Computed values

Task: estimate the revTPSS result for wurtzite CdSe (space group P63mc).
Answer: bulk modulus 48 GPa
When it is measured, the bulk modulus is 53 GPa (wurtzite).

Task: estimate the DFT (r2SCAN) result for the cadmium zinc cobalt oxide Cd$_{24}$Zn$_{7}$CoO$_{32}$ (space group No. 8).
Answer: bulk modulus 117 GPa

Q: What does r2SCAN+U give for nickel tellurite (NiTeO$_{3}$) (space group No. 148)?
A: The bulk modulus is 29 GPa.

Q: What does DFT (r2SCAN) give for the lithium uranium oxide LiUO$_{3}$ (space group No. 167)?
A: The bulk modulus is 131 GPa.

Task: estimate the DFT (r2SCAN) result for the titanium cobalt silicide Ti$_{2}$CoSi$_{2}$ (space group No. 127).
Answer: bulk modulus 177 GPa

Task: estimate the DFT (r2SCAN) result for PdCu2Sn4 (space group R-3m).
Answer: bulk modulus 87 GPa

Task: estimate the DFT (r2SCAN) result for the yttrium silver tin sulfide Y$_{3}$Ag$_{4}$SnS$_{8}$ (space group No. 166).
Answer: bulk modulus 71 GPa

Q: What does r2SCAN+rVV10 give for ordered Mg$_{0.5}$Cd$_{0.5}$S (space group No. 115)?
A: The bulk modulus is 62 GPa.

Task: estimate the DFT (r2SCAN) result for intermetallic Co$_{2}$Sn$_{13}$ (space group No. 2).
Answer: bulk modulus 54 GPa

Task: estimate the DFT (r2SCAN) result for intermetallic PdPt$_{4}$Ag$_{4}$ (space group No. 139).
Answer: bulk modulus 168 GPa

Task: estimate the DFT (r2SCAN) result for the lithium thallium chloride Li$_{3}$TlCl$_{6}$ (space group No. 12).
Answer: bulk modulus 20 GPa

Q: What does DFT (r2SCAN) give for CaSiTeO$_{6}$ (space group No. 149)?
A: The bulk modulus is 130 GPa.

Task: estimate the PET-OMat-S (machine-learned potential) result for Al4NP2Sb (space group Amm2).
Answer: bulk modulus 70 GPa

Task: estimate the DFT (r2SCAN) result for intermetallic NiPd$_{6}$Zn (space group No. 123).
Answer: bulk modulus 176 GPa

Task: estimate the DFT (r2SCAN) result for ordered AgCdGa$_{0.75}$Al$_{0.25}$Te$_{1.5}$Se$_{1.5}$ (space group No. 1).
Answer: bulk modulus 48 GPa

Task: estimate the SevenNet-0 (machine-learned potential) result for Cu$_{2}$ZnGeTe$_{3}$S (space group No. 8).
Answer: bulk modulus 52 GPa